compound	space group	case	theory	remark	result	experimental value
amorphous nickel-platinum (72 at.% Ni and 28 at.% Pt)	-	-	r²SCAN	a learned potential made the glass	harmonic phonon specific heat at 100 K 0.163 kJ/(kg K); harmonic phonon specific heat at 150 K 0.205 kJ/(kg K); harmonic phonon specific heat at 200 K 0.225 kJ/(kg K); harmonic phonon specific heat at 250 K 0.236 kJ/(kg K); harmonic phonon specific heat at room temperature 0.242 kJ/(kg K); harmonic phonon specific heat at 400 K 0.248 kJ/(kg K)	-
ordered Ba₀.₇₅Sr₀.₂₅O	Cmmm	F substituting for O, Wyck. 4i, x/a = 0, y/b = 0.26, z/c = 0	HSE06	further charges may be stable	charge-state transition level (+1/0) referenced to the VBM 3.40 eV; charge-state transition level (+1/0) under the CBM 0.00 eV	-
As₂AuGa₃Se₂	P-4m2	-	rev-vdW-DF2	without LO-TO splitting	maximum zone-center phonon frequency (no LO-TO splitting) 275 cm-1	-
F₆MgSrV	P-31c	-	r2SCAN+U	-	EFG tensor eigenvalue Vzz for Sr -2.60 ×10²¹ V/m²; EFG asymmetry (Sr) 0.00; absolute value of eQV_zz/h at the strontium nucleus 19.2 MHz; highest ν_NQR(Sr) 3.20 MHz; EFG tensor eigenvalue Vzz for Mg 0.30 ×10²¹ V/m²; EFG asymmetry (Mg) 0.00	-
Lu2SiO5	P21/c	Cl on O's site, site 4e at 0.29 0.06 0.3, in the growth that favours it most	r2SCAN with HSE06 band edges	-	E_f(q = +1, EF = E_VBM) -1.11 eV; E_f(q = 0, EF = E_VBM) 4.24 eV; E_f(q = -1, EF = E_VBM) 8.71 eV	-
KAg3Mn(CN)6	P312	-	HSE06	-	computed band gap 3.2 eV	-
C15H16N4O4	C2221	-	r2SCAN+rVV10	-	formation energy -0.2 eV per atom	-
NiIn5	I4/mcm	+1.5% biaxial strain in the (001) plane, other dimensions held	PBEsol	-	near-Fermi-level density of states (DOS, window half-width ≈ 0.4 eV) 0.364 states/eV per atom; energy relative to the unstrained structure 3.429 meV atom⁻¹; average in-plane stress (σxx + σyy)/2 (tensile > 0) 1.735 GPa	-
Fe2Co5Ni	I4/mmm	-	r²SCAN	-	spontaneous magnetization 2.02 T; Fermi-level spin polarization -53 %	-
MgNi2(PO4)2	C2/c	-	r2SCAN+U shifted to the HSE06 gap	-	direct absorption onset at α = 1 μm⁻¹ 5.04 eV; computed excess of the optical onset over the energy gap 0.27 eV; direct absorption onset at α = 10 μm⁻¹ 5.47 eV; direct optical absorption coefficient α at λ = 589 nm 0.00 per μm; maximum theoretical PV efficiency for a 0.5-micrometer-thick absorber (direct absorption only) 0.0 %	-
AsCaNaO₄	Pnma	-	r²SCAN	-	one-dimensional r.m.s. amplitude of vibration of sodium atoms at 0 K 0.066 Å; one-dimensional r.m.s. amplitude of vibration of calcium atoms at 0 K 0.047 Å; one-dimensional r.m.s. amplitude of vibration of arsenic atoms at 0 K 0.037 Å; one-dimensional r.m.s. amplitude of vibration of oxygen atoms at 0 K 0.060 Å	-
AlBiY₄	F-43m	-	r²SCAN	-	net magnetization 0.1 μ_B/atom	-
In5Bi	R32	-	r²SCAN	-	computed E_gap with SO coupling 0.00 eV	-
Nb8Al	Fmmm	-	r²SCAN	-	unscreened Drude ħω_p 3.71 eV; smallest eigenvalue of the unscreened plasma frequency tensor 3.22 eV; energy of the lowest plasmon mode 20.53 eV; plasmonic figure of merit −ε′/ε″ at 633 nm 0.52; fraction of incident sunlight absorbed by an opaque specimen 31 %; daylight transmission at 10 nm thickness 22 %	-
C₂Hf₄InP	P-6m2	-	TM	-	formation energy -1.0 eV per atom	-
MnMo₂Pt₄V	Cmmm	-	AM05	doubtful: it includes the strain energy of another functional's geometry	formation energy -0.3 eV per atom	-
C₆H₆N₄O₂	P-1	-	PET-OMAD-S+D3(BJ) (machine-learned potential)	-	cell volume per atom 9 Å^3/atom	volume 9.31 Å³/atom (153 K, diffraction)
Ca₂Rh₃Si₅	C2/c	-	r²SCAN	-	EFG tensor eigenvalue Vzz for Ca 1.04 ×10²¹ V/m²; EFG asymmetry (Ca) 0.50; absolute value of eQV_zz/h at the calcium nucleus 1.03 MHz; highest ν_NQR(Ca) 0.214 MHz	-
Mo2N	I41/amd	-	r²SCAN	-	E_coh 5.66 eV per atom	-
AgCaO₈Se₂	C2/m	-	HSE06	-	highest Ag on-site moment magnitude within atom-centered spheres 0.55 Bohr magnetons; highest O on-site moment magnitude within atom-centered spheres 0.10 Bohr magnetons	-
Ti5RhGa2	I4/mmm	-	r²SCAN	metallic, and in good metals electrons carry most of the heat	Pugh's ratio B/G 2.53; longitudinal elastic wave velocity (vl) 5.72 km/s; transverse acoustic velocity 2.91 km/s; Debye-averaged speed of sound 3.26 km/s; Debye temperature TD 389 K; κL,min 1.0 W m-1 K-1	-
Zn5S2SeTe2	Cm	+2% biaxial strain in the (001) plane	SevenNet-0 (machine-learned potential)	-	cell volume per atom 25 Å^3/atom	-
AgC₂O₆Sr	C2/c	-	r²SCAN	-	band gap pressure coefficient -38.7 meV/GPa; computed band gap volume deformation potential 1.55 eV; computed volume deformation potential of the minimum direct band gap 0.91 eV; logarithmic derivative of the magnetic moment with respect to volume 1.35; inverse volume compressibility 40.2 GPa	-
Pu₂Rb₃Se₆Tl	C2/m	-	r2SCAN+rVV10	-	hull distance 29 meV atom⁻¹; energy of cohesion 3.83 eV per atom; ρ 6.14 g/cm³; DFT+SOC formation energy -1.457 eV per atom	-
AmS₃U	Pnma	-	r²SCAN	-	magnitude of the spin contribution to the uranium magnetic moment in the presence of SOC 2.07 Bohr magnetons; magnitude of the spin contribution to the americium magnetic moment in the presence of SOC 5.99 Bohr magnetons; total spin magnetic moment with spin-orbit coupling 8.73 μB per formula unit	-
C32H28Cu2N4O12	P-1	-	HSE06	-	computed minimum direct band gap 4.01 eV	-
ordered Hf₀.₇₅Zr₀.₂₅O₂	P-4m2	-	SevenNet-0 (machine-learned potential)	-	cell volume per atom 11 Å^3/atom	-
CaClInS	R3m	-	rVV10	-	average electron effective mass 1.07 m0	-
K₂S₇Sb₄	C2/c	-	r2SCAN+rVV10	without LO-TO splitting	maximum zone-center phonon frequency (no LO-TO splitting) 342 cm-1	-
Al₂BaS₄	Cccm	at T = 300 K	r2SCAN+rVV10	-	a-axis κph within one 100 nm crystallite 6.9 W m-1 K-1; intragrain lattice thermal conductivity along b for a grain size of 100 nm 2.0 W m-1 K-1; κL ∥ c (within one 100 nm grain) 1.7 W m-1 K-1	-
CoNi₃TaZr	Cm	Cm chemical order, 42% hetero-pairs	r²SCAN	-	formation energy -0.2 eV per atom	-
AgS₂Sm	P4₃2₁2	-	HSE06	4f levels left out	computed minimum direct band gap 2.80 eV	-